Measured properties

Task: give the experimental result for CsAlBP2HO9 (P21/c, 60 atoms per cell, 295 K, diffraction).
Answer: conventional cell volume 735 Å³

Task: give the experimental result for SeO2 (tetragonal, P42/mbc, 24 atoms per cell).
Answer: conventional cell volume 354.2 Å³

Task: give the experimental result for AmIO (P4/nmm, 6 atoms per cell, diffraction).
Answer: conventional cell volume 148.1 Å³

Task: give the experimental result for PdTe (P63/mmc, Z = 2, powder XRD).
Answer: conventional cell volume 84.69 Å³

Task: give the experimental result for Gd4GaSbS9 (Aea2, 120 atoms per cell, 293 K, diffraction).
Answer: conventional cell volume 2659 Å³

Task: give the experimental result for PbO2 (rutile type, P42/mnm, 6 atoms per cell, X-ray diffraction).
Answer: conventional cell volume 84.32 Å³

Task: give the experimental result for H3C2SClO (Pnma, 32 atoms per cell, 150 K, diffraction).
Answer: conventional cell volume 461.5 Å³

Task: give the experimental result for N (α, Pa-3, 8 atoms per cell, below -237.6 C).
Answer: conventional cell volume 181.4 Å³

Task: give the experimental result for InH12N3O3F6 (R3c, hexagonal axes, 150 atoms per cell, diffraction).
Answer: conventional cell volume 1368 Å³

Q: What conventional cell volume has been measured for GaPO4 (α-quartz structure, P3121, Z = 3, 373 K, diffraction)?
A: 228.9 Å³.

Task: give the experimental result for NpSi2 (α-ThSi2 type, I41/amd, Z = 4).
Answer: conventional cell volume 215.7 Å³

Q: What conventional cell volume has been measured for Li6CoCl8 (Fm-3m, Z = 4, powder, diffraction)?
A: 1080 Å³.